DFT results

ZrNbMoRu (F-43m, No. 216) / HSE06 / formation energy: -0.37 eV per atom
CaRuAl2 (P4/mmm, No. 123) / PET-OMAD-S (machine-learned potential) / formation energy: -0.42 eV per atom
In2PS (I41/amd) / r2SCAN / formation energy: -0.42 eV per atom
Cd3Dy (I4/mmm, No. 139) / r2SCAN (remark: doubtful: it includes the strain energy of another functional's geometry) / formation energy: -0.21 eV per atom
TaOBr2Cl (C2/m, No. 12) / r2SCAN+rVV10 / formation energy: -1.79 eV per atom
RbAgCoCl6 (C2, No. 5) / r2SCAN+U+rVV10 / formation energy: -0.98 eV per atom
FrTl4Br5 (Immm) / r2SCAN+rVV10 / formation energy: -1.11 eV per atom
Y-211 (Y-211) / revPBE+D3 / formation energy: -2.70 eV per atom; vs experimental value: formation enthalpy = -2656 kJ/mol (orthorhombic Pnma, 298 K, dissolution calorimetry)
ThZn4 (I4/mmm) / r2SCAN / formation energy: -0.34 eV per atom
MgZn3S2Se2 (Fmm2) / PET-OMat-S (machine-learned potential) / formation energy: -0.89 eV per atom
VCrB2 (Amm2, No. 38) / r2SCAN / formation energy: -0.67 eV per atom
Cs2Cu3ZrF12 (R-3m, No. 166) / r2SCAN+U / formation energy: -2.79 eV per atom
Sc8C3NSe3 (R-3m, No. 166) / r2SCAN / formation energy: -1.37 eV per atom
strontium magnesium tungstate (C2/m, No. 12) / r2SCAN / formation energy: -3.02 eV per atom
CrPt7 (Fm-3m) / r2SCAN / formation energy: -0.17 eV per atom
C14H18F6N2O2 (P-1, No. 2) / r2SCAN+rVV10 / formation energy: -0.54 eV per atom
titanium(III) nitride / vdW-DF3-opt2 / formation energy: -1.97 eV per atom; vs experimental value: formation enthalpy = -338 kJ/mol (rock-salt (B1), 293 K)
CuZn2AlTe4 (I-42m, No. 121) / PBEsol / formation energy: -0.35 eV per atom
ThV2Al20 (Fd-3m, No. 227) / r2SCAN / formation energy: -0.22 eV per atom
MoB2O6 (C2, No. 5) / r2SCAN / formation energy: -2.26 eV per atom
Cs2TeSe8 (P-1) / r2SCAN+rVV10 / formation energy: -0.46 eV per atom
CmFeAsO (P4/nmm) / r2SCAN / formation energy: -1.87 eV per atom
Ti3Pd5 (P4/mmm, No. 123) / PBEsol / formation energy: -0.63 eV per atom
Bi2As (Imma, No. 74) / r2SCAN+rVV10 / formation energy: 0.10 eV per atom
TaW4Mo (P21/m, No. 11) / r2SCAN / formation energy: -0.08 eV per atom
SrCu3Rh4O12 (Im-3, No. 204) / r2SCAN+U / formation energy: -1.19 eV per atom
ZnAsTe (Pmn21, No. 31) / HSE06 (remark: doubtful: it includes the strain energy of another functional's geometry) / formation energy: -0.05 eV per atom
Cs2GeCl5I (I4mm) / N12 / formation energy: -1.28 eV per atom
MgCuInSn (P3m1) / optB86b-vdW / formation energy: -0.05 eV per atom
LiWBr6 (C2/m, No. 12) / r2SCAN+U+rVV10 / formation energy: -0.77 eV per atom
LaCu9Zn2 (I41/amd, No. 141) / r2SCAN / formation energy: -0.11 eV per atom
Sr5AuIn4 (P4/mmm) / r2SCAN / formation energy: -0.57 eV per atom